compound & method & unit cell volume [Å³] \\
\hline
ThS2 (Pnma, 12 atoms per cell, diffraction) & experiment & 268 \\
CrSb (hexagonal, P63/mmc, 4 atoms per cell) & experiment & 80 \\